LaPt₃Si (space group P4mm) was studied in r2SCAN with the coupling to phonons, where its electronic specific heat coefficient γ calculated with r2SCAN equals 11.64 mJ/(mol K²). In experiments on it, the Sommerfeld coefficient is 9 mJ/(mol K²) (specific heat).
Within r2SCAN with the coupling to phonons, rock-salt TiN (space group Fm-3m) is found to have an electronic specific heat coefficient γ calculated with r2SCAN of 3.36 mJ/(mol K²). As measured, it has a Sommerfeld coefficient of 2.5 mJ/(mol K²) (low-temperature specific heat).
SrSnP (space group P4/nmm) was studied in r2SCAN with the coupling to phonons, where its electronic specific heat coefficient γ calculated with r2SCAN equals 3.24 mJ/(mol K²). Experimentally, it has a Sommerfeld coefficient of 2.769 mJ/(mol K²) (by heat capacity, on a single crystal).
Sn₄As₃ (space group R-3m) was studied in r2SCAN with the coupling to phonons, where its electronic specific heat coefficient γ calculated with r2SCAN equals 7.25 mJ/(mol K²). Experimentally, Sn4As3 (R-3m) has a Sommerfeld coefficient of 6.657 mJ/(mol K²) (in a structure assigned to a non-centrosymmetric group, from 0.37 to 2 K, by heat capacity, on a single crystal).